Calculated properties

We ran DFT (r2SCAN) on A15 Mo$_3$Ir (remark: has imaginary modes; without LO-TO splitting) and found that its top zone-centre optical mode is 262 cm⁻¹.
We ran DFT (r2SCAN) on CaZnOSe (Cmc2$_1$) and found that its mean atoms-in-molecules (AIM) charge on Ca is 1.55 e, its mean atoms-in-molecules (AIM) charge on Zn is 1.05 e, its mean atoms-in-molecules (AIM) charge on O is -1.37 e and its mean atoms-in-molecules (AIM) charge on Se is -1.24 e.
When Ta$_5$Fe (P4/mmm) is calculated with hybrid DFT (HSE06), the magnetic moment is 0.10 μB/atom.
When Be$_2$SnSiP$_4$ (I$\bar{4}$) is calculated with GLLB-SC, the theoretical band gap is 1.58 eV.
When an Au monovacancy ($\mathrm{V_{Au}}$) in AuAlTe$_2$ (P4$_2$/m) is calculated with r²SCAN+rVV10 with HSE06 band edges, the charge-state transition level (+1/0) referenced to the VBM is 0.68 eV, the charge-state transition level (+1/0) under the CBM is 1.74 eV, the charge-state transition level (0/−1) referenced to the VBM is 0.93 eV and the charge-state transition level (0/−1) under the CBM is 1.49 eV.
When Sr2CoScAsO3 (P4/nmm) is calculated with DFT (r2SCAN), the bare plasma frequency ω$_{pl}$ is 2.38 eV, the Fermi velocity v$_F$ (rms) is 5.24 ×10⁵ m/s, the electrical resistivity times electron MFP is 45.7 ×10⁻¹⁶ Ω m², the minimum plasma frequency is 0.01 eV, the maximum Drude plasma frequency is 2.91 eV and the ρλ along the most favorable axis is 30.5 ×10⁻¹⁶ Ω m².
When BaSrCoWO$_6$ (R3m) is calculated with r²SCAN+U, the electron effective mass m* is 1.90 m_0.
When DyZnPO (R-3m) is calculated with DFT (r2SCAN), the vibrational Helmholtz free energy at 50 K is 44 meV atom⁻¹, the vibrational Helmholtz free energy at 100 K is 42 meV atom⁻¹, the vibrational Helmholtz free energy at 200 K is 27 meV atom⁻¹, the vibrational Helmholtz free energy at 298 K is 4 meV atom⁻¹, the vibrational Helmholtz free energy at 600 K is -110 meV atom⁻¹ and the vibrational Helmholtz free energy at 1000 K is -318 meV atom⁻¹.
We ran r²SCAN + SOC on Mg$_2$ScCr$_3$Se$_8$ (R$\bar{3}$m) and found that its MAE density is -0.035 MJ/m³ and its E$_{MAE}$ is -0.023 meV per magnetic atom.
When ZrSe$_2$/WSe$_2$ bilayer is calculated with HSE06 with r²SCAN's spin-orbit shift, the theoretical energy gap of the bottom layer is 1.720 eV and the theoretical energy gap of the top layer is 1.075 eV.
When α-trilithium nitride (under biaxial strain of -1% in the (0001) plane) is calculated with GW (G0W0 from PBE), the theoretical direct band gap is 2.003 eV.
We ran DFT (r2SCAN) on the Mössbauer hyperfine parameters of 119Sn in Ca$_2$Pt$_3$AuSn$_4$ (P$\bar{4}$m2) and found that its mean isomer shift δ with respect to CaSnO$_3$ or SnO$_2$ is 1.67 mm/s.
When AlCuZn2 (P63/mmc) is calculated with DFT-PBEsol, the lowest zone-center optical phonon frequency (negative if imaginary) is -33.87 cm⁻¹.
When Ca$_2$LaCuSe$_4$ (Cmcm) is calculated with hybrid DFT (HSE06), the theoretical min. direct gap is 2.09 eV and the theoretical band gap with SOC is 1.61 eV.
When a random solid solution of Ga$_{1.75}$Rh$_{0.25}$Se$_3$ (Cc) is calculated with DFT (r2SCAN), the energy of mixing is 50.9 meV atom⁻¹, the ΔH$_{mix}$/[x(1 − x)] is 1.162 eV per shared site, the total spin moment per atom is 0.03 μB/atom, the crystal density is 5.09 g/cm^3 and the (V − V$_{Vegard}$)/V$_{Vegard}$ is 1.8 %.
Experiment gives CaWO4 (I41/a) a shear modulus of 37 GPa and a Young's modulus of 96 GPa. We ran DFT (r2SCAN) on tetragonal calcium wolframate and found that its elastic shear modulus is 38 GPa and its elastic modulus is 100 GPa.
When TaNb2Ga (P4/mmm) is calculated with MS-PBEl, the density of states within about 0.2 eV of the Fermi energy is 0.525 states/eV per atom and the ⟨v$_F$⟩ is 3.620 10⁵ m/s.
When K$_2$S$_5$ (dipotassium pentasulfide) (P2$_1$2$_1$2$_1$) is calculated with DD-RSH-CAM, the theoretical DD-RSH-CAM minimum direct gap minus fundamental gap is 0.08 eV.
We ran DFT (r2SCAN) on Rb$_4$RuH$_6$ (R$\bar{3}$c) and found that its formation energy relative to the convex hull is 40 meV atom⁻¹, its cohesion energy is 2.35 eV/atom and its crystal density is 3.41 g/cm^3.
We ran r²SCAN+rVV10 on C7H5N3O6 (P-1) and found that its electron effective mass m* is 4.10 m_0.
We ran r²SCAN+U+rVV10 on TlInVBr$_6$ (P$\bar{3}$1c) and found that its magnitude of the spin contribution to the vanadium magnetic moment in the presence of SOC is 2.55 Bohr magnetons.
We ran DFT (r2SCAN) on the (101) surface of PaP$_2$ (protactinium diphosphide) (P4/nmm) (outermost layer P, subsurface P and Pa) and found that its γ$_{surf}$ is 1.20 J m⁻².
We ran DFT (r2SCAN) on Ta$_5$Mo$_4$Rh (P4/mmm) and found that its ε$_2$^inter(0.5 eV) is 122, its ε$_2$^inter(0.75 eV) is 69, its ε$_2$^inter(1 eV) is 58, its ε$_2$^inter(1.25 eV) is 38, its ε$_2$^inter(1.5 eV) is 31 and its ε$_2$^inter(2 eV) is 24.
When the Tb/3C-SiC(110) contact is calculated with DFT (r2SCAN), the specific interfacial energy is 0.48 J m⁻².
When amorphous Hf81Al12Si7 oxynitride with 9% N is calculated with r²SCAN+rVV10 (remark: a learned potential made the glass), the mass per unit volume is 8.519 g/cm^3, the Young's modulus E is 147.931 GPa, the mean coordination of the cations is 5.967, the mean bond length is 2.063 Å and the formation energy per atom is -3.412 eV/atom.
We ran r²SCAN+rVV10 on a random solid solution of Mg$_{0.5}$Mn$_{0.5}$Se (F$\bar{4}$3m) and found that its energy of mixing is 8.5 meV atom⁻¹, its ΔH$_{mix}$/[x(1 − x)] is 0.068 eV per shared site, its total spin moment per atom is 0.00 μB/atom, its crystal density is 3.88 g/cm^3 and its (V − V$_{Vegard}$)/V$_{Vegard}$ is 0.4 %.
When a-Ga$_2$Ti$_2$O$_7$ on monolayer MoSe$_2$ is calculated with DFT (r2SCAN) (remark: a learned potential made the glass; this method failed its lab check), the dielectric film density is 3.992 g/cm^3 and the insulator ε$_∞$ is 3.950.
Experimentally, C3H7N3O5 (C2/c) has a volume of 8.88 Å³/atom (100 K, diffraction). When C3H7N3O5 (C2/c) is calculated with r²SCAN+rVV10, the average volume per atom is 8.4 Å³ per atom.
We ran DFT (r2SCAN) on Ca2LuY2Co5C5 (P42/mmc) and found that its E(lowest non-FM order) − E(FM) is -62 meV per magnetic atom.
We ran DFT (r2SCAN) on UOs$_3$B$_2$ (P6/mmm) and found that its maximum spin moment within an atomic sphere is 1.49 Bohr magnetons.
When RbGaH4 (F-43m) (+1% biaxial strain in the (111) plane, other dimensions held) is calculated with DFT (LDA), the theoretical direct band gap is 4.628 eV.
We ran DFT (r2SCAN) on NdRh4B4 (P4_2/nmc) (remark: without LO-TO splitting) and found that its top zone-centre optical mode is 719 cm⁻¹.